Computed values

defect chalcopyrite Ga2ZnSe4 (I-4) by PBE+D4 => effective mass of electrons 0.14 m0
tetragonal InBN2 (P-4m2) by MS2 => effective mass of electrons 0.17 m0
cubic ZnO (F-43m), +1.2% [110] uniaxial strain by DFT (PBE) => effective mass of electrons 0.12 m0; vs measured: unstrained ZnO (wurtzite, P63mc): electron mass 0.275 m_e (6 K, cyclotron resonance)
cubic Ca3AsBr3 (Pm-3m) by HSE06 with spin-orbit coupling where it matters => effective mass of electrons 0.48 m0
orthorhombic Si3P2 (Imma) by DFT (r2SCAN) => effective mass of electrons 0.32 m0
tetragonal Al3Sb2As (I-4m2) by DFT (PBEsol) => effective mass of electrons 0.13 m0
ZrTiO4 (Pmmn) by DFT-LDA => effective mass of electrons 0.84 m0
Sb2OSeS (C2/m) by r²SCAN+D4 => effective mass of electrons 0.38 m0
BaSr3Sn4O8 (P1) by DFT (PBEsol) => effective mass of electrons 0.70 m0
cubic Ca4SO3 (Pm-3m) by DFT (PBEsol) => effective mass of electrons 0.49 m0
α-Zr2N2S, +2% isotropic strain within the (0001) plane by mBJ => effective mass of electrons 0.49 m0
tetragonal ordered Ge0.5Si0.5C (P-4m2), uniaxial ε_[001] = +1%, ε⊥ = 0 by revPBE+D3(BJ) => effective mass of electrons 0.30 m0
chalcopyrite-type LiPN2, +1% [100] uniaxial strain by DFT (PBE) => effective mass of electrons 0.46 m0
anatase TiO2 (I41/amd), at 7.5 GPa by revPBE => effective mass of electrons 0.55 m0; vs measured: TiO2 (anatase, I41/amd) at ambient pressure: electron mass 1 m_e (single crystal)
cubic antiperovskite K3OI by PBEsol+D3(BJ) => effective mass of electrons 0.31 m0
zinc blende GaN (F-43m) by DFT (PBE) => effective mass of electrons 0.16 m0; vs measured: electron mass 0.15 m_e (zincblende)
tetragonal PbCaTe2 (P4/mmm), +1.6% isotropic strain within the (001) plane by TPSS => effective mass of electrons 0.15 m0
Tl2CuTaSe4 (Fddd) by DFT (PBE) => effective mass of electrons 1.08 m0
zinc blende ZnTe by PBE+D3 => effective mass of electrons 0.09 m0; vs measured: electron mass 0.13 m_e
hexagonal BN (P-6m2), -4.5% isotropic strain within the (0001) plane by DFT (r2SCAN) => effective mass of electrons 0.69 m0
3C-SiC (F-43m), +1% isotropic strain within the (001) plane by DFT (PBEsol) (remark: doubtful: the result may have an error that comes from the set-up or the analysis) => effective mass of electrons 0.30 m0; vs measured: unstrained SiC (zincblende, F-43m): electron mass 0.31 m_e
rhombohedral ordered Sc0.5In0.5N (R-3m), strained +3.6% in shear between [0001] and [1-100] by DFT (PBEsol) => effective mass of electrons 0.69 m0
orthorhombic ScSeBr (Pmmn) by DFT (r2SCAN) => effective mass of electrons 1.18 m0
NaCl-type CsH by DFT (PBEsol) => effective mass of electrons 0.43 m0
ScAlN2 (P-4m2), -0.75% biaxial strain in the (100) plane by DFT (PBE) => effective mass of electrons 0.61 m0
zinc blende CdTe (F-43m), +3.6% isotropic strain within the (001) plane by DFT (PBE) => effective mass of electrons 0.04 m0; vs measured: unstrained CdTe (zincblende, F-43m): electron mass 0.096 m_e (298 K)
zinc blende GaP (F-43m), -1.2% isotropic strain within the (001) plane by PBE+D3(BJ) => effective mass of electrons 0.31 m0; vs measured: unstrained GaP (zincblende, F-43m): electron mass 0.35 m_e (X minimum)
cubic ordered Cs0.75Na0.25Cl (Pm-3m) by DFT (PBEsol) => effective mass of electrons 0.48 m0
CaZn2O3 (R3m) by DFT (r2SCAN) => effective mass of electrons 0.32 m0
LuAuO2 (P63/mmc) by DFT (r2SCAN) => effective mass of electrons 0.64 m0
tetragonal InRbTe2 (I4/mcm) by r²SCAN+rVV10 => effective mass of electrons 0.29 m0
orthorhombic BiSbO2I2 (Pmma) by r²SCAN+D4 => effective mass of electrons 0.32 m0